Computed values

[PET-OMat-S (machine-learned potential)] MgCd₂SSe₂ (Immm, no. 71): volume = 22 Å³ per atom
[r2SCAN-L] Mg₃TiRh₄ (P4/mmm, no. 123): volume = 15 Å³ per atom
[vdW-DF2] uraninite (UO₂): volume = 15 Å³ per atom [measured: volume = 13.63 Å³/atom (diffraction)]
[HISS] Ta3OsRu2Fe3Zn3 (Imm2) (remark: doubtful): volume = 14 Å³ per atom